Calculated properties

Task: estimate the HSE06@PBE result for rutile SnO2 in P42/mnm.
Answer: calculated Eg 2.73 eV
When it is measured, the band gap is 3.6 eV (bulk).

Q: What does r2SCAN meta-GGA give for monoclinic C2 O2 Tl1 in C2/m, #12?
A: The electronic contribution to the dielectric constant is 4.61.

Task: estimate the DFT-LDA result for rhombohedral ordered Mg0.6Zn0.4O in R-3m, #166.
Answer: calculated direct band gap 2.065 eV

Q: What does r2SCAN meta-GGA give for LaPa3As4 in Pm-3m?
A: The magnetization M is 0.09 μB/atom.

Q: What does r2SCAN meta-GGA give for orthorhombic CeWFeB6 (cerium tungsten iron boride) in Imm2, #44 (spin-restricted)?
A: The enthalpy of formation is -0.49 eV per atom.

Task: estimate the r²SCAN+rVV10 result for Hg3Se2Br2 in I213.
Answer: enthalpy of formation -0.44 eV per atom

Task: estimate the DFT (PBE) result for hexagonal Zr5Ge3 (zirconium germanide) in P63/mcm, #193 (+3% uniaxial strain parallel to [0001]).
Answer: volume per atom 20.6 Å^3/atom

Q: What does r2SCAN meta-GGA give for Ba5(AsO4)3Cl apatite?
A: The calculated Eg is 5.06 eV.

Task: estimate the PET-OMAD, quasi-harmonic to first order (on a structure that the potential relaxed and DFT didn't) result for orthorhombic Na2AgP (sodium silver phosphide) in Cmcm, #63.
Answer: αL (directional avg., 300 K, ML potential) 23.9 ppm/°C, MLIP-predicted mode-averaged Gruneisen parameter at T = 300 K 1.19, lattice thermal expansion coefficient (1/a)(da/dT) at 300 K with an ML potential 15.8 ppm/°C, coefficient of thermal expansion in the b direction at 300 K calculated with a machine learning interatomic potential 10.0 ppm/°C and thermal expansion coefficient along the c axis at 300 K from a machine-learned potential 46.0 ppm/°C

Q: What does HSE06 hybrid DFT give for cubic Rb2Pb2O3 (rubidium lead oxide) in I213, #199?
A: The calculated smallest valence-to-conduction band separation at the same k-point is 2.57 eV and the calculated fundamental gap including spin–orbit effects is 1.89 eV.

Task: estimate the r²SCAN+rVV10 result for hexagonal SnTaS2 (tin tantalum sulfide) in P63/mmc, #194.
Answer: crystallographic density Dx 7.28 g/cc, signed distance to the hull of all other phases (positive above) -19 meV per atom, atomization energy per atom 5.46 eV per atom and electronic density of states at the Fermi level N(EF) 0.24 per eV per atom
Measurements on SnTaS2 (P63/mmc) find a density of 7.31 g/cm³ (density from cell, neutron powder diffraction).

Q: What does DFT (PBEsol) give for trigonal YScGaN3 (yttrium scandium gallium nitride) in P3m1, #156?
A: The me* is 0.35 mₑ.

Task: estimate the r2SCAN meta-GGA result for monoclinic Ba2 O6 Sb1 Tl1 in C2/m, #12.
Answer: crystallographic density Dx 7.74 g/cc, signed distance to the hull of all other phases (positive above) -46 meV per atom and atomization energy per atom 4.69 eV per atom

Q: What does r2SCAN meta-GGA give for monoclinic VSO4·H2O in C2/c, #15?
A: The crystallographic density Dx is 2.99 g/cc and the atomization energy per atom is 4.52 eV per atom.

Task: estimate the r2SCAN meta-GGA result for orthorhombic SrMnO3 (strontium manganese oxide) in Pnma, #62.
Answer: crystallographic density Dx 5.06 g/cc, signed distance to the hull of all other phases (positive above) 29 meV per atom and atomization energy per atom 5.31 eV per atom

Task: estimate the LAK result for B2AsSb in P-4m2 (+2.4% biaxial strain in the (001) plane) (remark: without LO-TO splitting).
Answer: maximum zone-center phonon frequency (no LO-TO splitting) 650 cm⁻¹

Q: What does HSE06 hybrid DFT give for orthorhombic Cl6 Li2 Te1 in Pnnm, #58?
A: The calculated smallest valence-to-conduction band separation at the same k-point is 3.36 eV.

Task: estimate the r2SCAN meta-GGA result for tetragonal YbCuAs2 (ytterbium copper arsenide) in P4/nmm, #129.
Answer: enthalpy of formation -0.79 eV per atom

Task: estimate the r2SCAN meta-GGA result for orthorhombic LiSr2AgSb2 (lithium strontium silver antimonide) in Pmmn, #59.
Answer: magnetization M 0.00 μB/atom

Q: What does DFT (PBE) give for Lu4Pt3Ge2 in P-62m?
A: The crystallographic density Dx is 13.08 g/cc, the signed distance to the hull of all other phases (positive above) is 145 meV per atom, the atomization energy per atom is 5.48 eV per atom and the electronic density of states at the Fermi level N(EF) is 0.49 per eV per atom.

Task: estimate the r2SCAN meta-GGA result for chalcopyrite CuGaTe2.
Answer: magnetization M 0.00 μB/atom

Q: What does DFT (PBEsol) give for epsilon-TiH2 in I4/mmm, #139 (at 7.5 GPa)?
A: The volume per atom is 6.6 Å^3/atom.
Experiment gives TiH2 (I4/mmm) at ambient pressure a volume of 7.25 Å³/atom (diffraction).

Q: What does DFT-LDA give for cubic Nb3Ni intermetallic in Pm-3m, #221?
A: The average DOS within approximately ±0.2 eV of the Fermi level is 1.382 states/eV per atom and the Fermi-surface average of vF is 3.567 10⁵ m/s.

Task: estimate the DFT (PBE) result for cubic ScIn intermetallic in Pm-3m, #221.
Answer: volume per atom 22.6 Å^3/atom